First-principles data

We ran DFT-PBE on Cu3VSe4 in P-43m and found that its mean atomic volume is 22.9 Å³/atom.
When Cu (at 6 GPa) is calculated with DFT-PBE, the mean atomic volume is 11.6 Å³/atom. In experiments on Cu (Fm-3m) at ambient pressure, the volume is 11.81 Å³/atom (diffraction).